## PNH₃Cl₃ (space group Pmn2₁, no. 31)
r²SCAN+rVV10 results
volume: 15.7 Å³/atom

## half-Heusler NbFeSb
DFT-LDA results
volume: 16.7 Å³/atom

## Ca₄MnO₅ (space group R3̄m, no. 166)
hybrid DFT (HSE06) results
volume: 13.2 Å³/atom

## NaAuF₄ (space group I4/mcm, no. 140)
DFT (PBE) results
volume: 15.0 Å³/atom
observed: volume = 13.90 Å³/atom (diffraction)